PaO2Br (space group No. 63); r²SCAN; ε∞ 4.33; minimum optical phonon frequency at q = 0 37 cm-1; highest Γ-point phonon frequency including LO–TO splitting 774 cm-1; mean polar phonon frequency 159 cm-1
CaSiB (space group No. 187); r2SCAN, from the optical spectrum; intraband plasma frequency 4.73 eV
Ca7SCl12 (space group No. 148); r²SCAN; volumetric mass density 2.10 g/cm3; energy relative to competing phases 26 meV/atom; crystal binding energy relative to isolated atoms 4.34 eV/atom
rock-salt MnO; r²SCAN; conduction-band density of states effective mass 0.33 m0; electron effective mass in the lightest direction 0.33 m0; maximum directional electron effective mass 0.33 m0; energy of the next band above the CBM at the same k-point, relative to the CBM 1.75 eV; m*_DOS,h 3.07 m0; smallest principal effective mass of holes 1.43 m0
intermetallic GdTaRu2 (space group No. 225); r²SCAN; bulk modulus B 185 GPa
thortveitite-type Sc2Si2O7 (110), 15.2 Å film; GGA-PBE; surface ionization potential 7.30 eV
intermetallic Pt2ZnAl (space group No. 139); r²SCAN; volumetric mass density 14.11 g/cm3; energy relative to competing phases 21 meV/atom; crystal binding energy relative to isolated atoms 4.96 eV/atom; D(EF) 0.20 per eV per atom
Na2SiAs2 (space group No. 72); r²SCAN; volume 23.9 A^3/atom
intermetallic La2Pt2Bi (space group No. 127); GGA-PBE; volume 25.8 A^3/atom
GaAs grown at 600 °C (anion share 0.55) with Zn at a doping level of 10^18.94 cm⁻³; r2SCAN; log10 of the free hole concentration p in cm⁻³ 18.94; acceptor transition level relative to the VBM 0.0222 eV; supersaturation (μ − μ_sat) -0.570 eV
Cs2CaH4 (cesium calcium hydride) (space group No. 139); r2SCAN+rVV10; volume 22.7 A^3/atom
KNa2B3O6 (space group P-1); r²SCAN; ε∞ 2.31; frequency of the lowest-lying optical mode 72 cm-1; highest Γ-point phonon frequency including LO–TO splitting 1563 cm-1; polar coupling factor 1/ε(∞) − 1/ε(0) 0.252
NiFe2OsO6 (nickel iron osmium oxide) (space group No. 146); r²SCAN; volumetric mass density 7.46 g/cm3; energy relative to competing phases 91 meV/atom; crystal binding energy relative to isolated atoms 5.25 eV/atom; D(EF) 0.38 per eV per atom
CdTe (cadmium telluride), +0.5% biaxial strain in the (001) plane; PET-OMAD-S+D3(BJ) (machine-learned potential); volume 33.0 A^3/atom; vs experiment: unstrained CdTe (F-43m): volume = 34.01 Å³/atom (diffraction)
intermetallic NaAu3Sn2 (space group No. 15); r²SCAN; magnetic moment 0.00 μ_B/atom
vacancy-ordered double perovskite K2PdCl6; r²SCAN; me* 0.72 m0
ε-ZrH2, -1.2% uniaxial strain along [100]; GGA-PBEsol; volume 8.9 A^3/atom; vs experiment: unstrained ZrH2 (I4/mmm): volume = 9.09 Å³/atom (diffraction)
LuSiB3O8 (space group No. 14); HSE; computed minimum direct band gap 7.66 eV
Rb2SiF6 (space group No. 225); GGA-PBEsol; softest optical mode frequency at q = 0 (negative if unstable) 65.62 cm-1
ThGa2C2 (thorium gallium carbide) (space group No. 164); r²SCAN; transparency bandwidth above the lowest plasmon energy 0.00 eV; width of the spectral range with hyperbolic behavior 0.39 eV; chroma C* 5; L* 74; CIELAB a* -4; CIELAB yellow-blue coordinate b* 2
YNi2Si2 (yttrium nickel silicide) (space group No. 139); GGA-PBEsol; volume 14.6 A^3/atom; vs experiment: volume = 14.97 Å³/atom (diffraction)
PtGeS3 (space group No. 51); HSE06+D3; magnetic moment 0.00 μ_B/atom
c-BAs; LDA; computed VBM–CBM gap 1.12 eV; vs experiment: band gap = 1.81 eV (cubic)
antiperovskite Sc3InC (space group No. 221); r²SCAN; softest optical mode frequency at q = 0 (negative if unstable) 141.3 cm-1